When Sr$_{2}$Pd$_{3}$Al$_{9}$ in C2/c is calculated with DFT-r2SCAN, the average atomic basin volume of strontium from Bader analysis is 17.4 Å3, the average atomic basin volume of palladium from Bader analysis is 31.3 Å3 and the average atomic basin volume of aluminum from Bader analysis is 13.7 Å3.

We ran DFT-HSE06 on tungsten-site rhenium next to selenium-site nitrogen in 2H-WSe$_{2}$ and found that its total magnetic moment in charge state 0 is 0 μB.

When Sn$_{3}$As$_{4}$ in C2/m is calculated with r2SCAN+rVV10, the ε$_{2}$^inter(3 eV) is 16 and the ε$_{2}$^inter(5 eV) is 8.2.

We ran DFT-r2SCAN on La$_{3}$Ni$_{2}$Sn$_{4}$ in C2/m and found that its absorptive part ε$_{2}$ of the interband dielectric function averaged from 800 to 2500 nm is 26.

When NiSc$_{7}$Br$_{12}$ in R-3 is calculated with DFT-HSE06, the largest unsigned sphere-projected magnetic moment among scandium sites is 0.59 μB.

We ran PET-OMat-S (machine-learned potential) on Ca4PdAu2Ag in R-3m (remark: without LO-TO splitting) and found that its highest optical phonon frequency at Γ is 199 cm⁻¹.

We ran DFT-r2SCAN on Tb$_{2}$Mo$_{2}$C$_{3}$ in C2/m and found that its elastic shear modulus is 105 GPa and its Young's modulus is 259 GPa.

We ran HSE06 with spin–orbit coupling on ordered RuSb$_{0.5}$As$_{1.5}$ in Pm and found that its Seebeck coefficient along the most conductive principal axis at room temperature without doping is 876 μV K⁻¹, its Seebeck coefficient along the most conductive principal axis at 600 K without doping is 495 μV K⁻¹, its Seebeck coefficient along the most conductive principal axis at 900 K without doping is 363 μV K⁻¹, its intrinsic thermopower along the second most conductive direction at room temperature is 120 μV K⁻¹, its intrinsic thermopower along the second most conductive direction at 600 K is -12 μV K⁻¹ and its intrinsic thermopower along the second most conductive direction at 900 K is -61 μV K⁻¹.

When TiNiSi-type MnNiSi is calculated with r2SCAN+DMFT at 600 K with a fixed double counting, paramagnetic, with an assumed rate for phonons, the ρ$_{DMFT}$(600 K) is 200 μΩ-cm and the S(600 K) from paramagnetic DMFT is 2 μV K⁻¹.

We ran DFT-r2SCAN on BiHfGe2O8 in I-4m2 and found that its density of electronic states at ε$_{F}$ is 0.19 per eV per atom.

When hexagonal close-packed Ti is calculated with EAM (force field), the cell volume per atom is 18 Å³/atom. In experiments on it, the volume is 17.66 Å³/atom (diffraction).

When NiGa2O4 in Imma (at 300 K) is calculated with r2SCAN+U, the a-axis phonon thermal conductivity κ$_{ph}$ is 36 W/m-K, the phonon thermal conductivity along b is 35 W/m-K and the lattice thermal conductivity along the c axis is 37 W/m-K. As measured, NiGa2O4 (alloy, Fd-3m) has a thermal conductivity of 9 W/(m K) (film, 50 nm, 295 K, time-domain thermoreflectance).

We ran Boltzmann equation in r2SCAN on Gd2Si2O7 in Pnma and found that its wave-like tunneling fraction of the lattice thermal conductivity at room temperature from the Boltzmann transport equation with r2SCAN is 7.03 % and its average frequency-normalised phonon linewidth at room temperature (Boltzmann transport, r2SCAN) is 1.80 %.

We ran r2SCAN+rVV10 on I-4 Ni3P(110) on P-6m2 WC(10-10) and found that its ideal work of separation (W$_{sep}$) is 3.33 J/m2, its shortest nearest-neighbour distance across the interface is 1.94 Å and its work function difference (Ni$_{3}$P minus WC) is -0.62 eV.

When FePd$_{6}$Cu$_{2}$ in C2/m is calculated with r2SCAN with spin–orbit coupling, the magnetization due to electron spin is 0.46 T.

We ran DFT-r2SCAN on YMgCuP$_{2}$ in P3m1 (at 300 kelvin) and found that its phonon frequency below which 50% of the heat is carried is 64 cm⁻¹ and its phonon frequency below which 90% of the heat is carried is 180 cm⁻¹.

We ran DFT-r2SCAN on HfIrGe in P-62m and found that its unscreened Drude plasma energy is 2.65 eV, its smallest principal value of unscreened ħω_p is 2.07 eV, its lowest plasmon energy is 21.32 eV, its solar absorptivity of the opaque material is 51 %, its luminous transmittance of a 10 nm thick film is 24 % and its hyperbolic spectral bandwidth Δ(ħω) is 0.00 eV.

When Ca3Zn2Ge2 in C2/m is calculated with DFT-r2SCAN, the average Bader charge of Ca is 1.36 e, the average Bader charge of Zn is -0.54 e and the average Bader charge of Ge is -1.50 e.

When Rb$_{2}$FeTe$_{2}$ in Ibam is calculated with r2SCAN+rVV10, the E above hull is 16 meV per atom, the cohesive energy E$_{c}$ is 3.15 eV per atom, the mass density is 4.28 g/cc and the formation energy with SOC is -0.823 eV per atom.

When AgCd$_{2}$InS$_{4}$ in Pmn2$_{1}$ is calculated with r2SCAN+rVV10, the mass density is 4.85 g/cc, the ΔE vs. competing phases is 4 meV per atom and the cohesive energy E$_{c}$ is 3.25 eV per atom.

When YMgInTe$_{3}$ in Cmcm is calculated with r2SCAN+rVV10, the ∂E$_{g}$/∂p is -137 meV/GPa, the calculated dE_g/d ln V is 3.56 eV, the calculated hydrostatic deformation potential of the lowest direct gap (dE/d ln V) is 2.81 eV and the B is 26.0 GPa.

We ran r2SCAN+rVV10 on C$_{2}$H$_{3}$KN$_{10}$O$_{3}$ in P2$_{1}$/c and found that its conduction-band density-of-states effective mass is 15 m₀, its N$_{c}$ at room temperature is 1.4e+21 cm^-3, its gap to the next-higher conduction band is 0.00 eV, its hole mass is 7.9 m₀, its m*$_{DOS}$,h is 6.8 m₀ and its effective density of states in the valence band at room temperature is 4.4e+20 cm^-3.

When Cu(O$_{2}$)(SeO$_{3}$) in P2$_{1}$2$_{1}$2$_{1}$ is calculated with DFT-HSE06, the calculated E$_{g}$^dir is 2.40 eV.

We ran DFT-r2SCAN on Sc$_{2}$RuSi$_{2}$ in C2/m and found that its cell volume per atom is 17 Å³/atom.